Simulation summary

Compound	System	Method	Cell volume per atom [Å^3/atom]	observed
3R graphite (carbon)	+2.4% uniaxial strain along [1-100]	DFT (LDA)	8.8	unstrained C (R-3m): volume 8.74 Å³/atom (diffraction)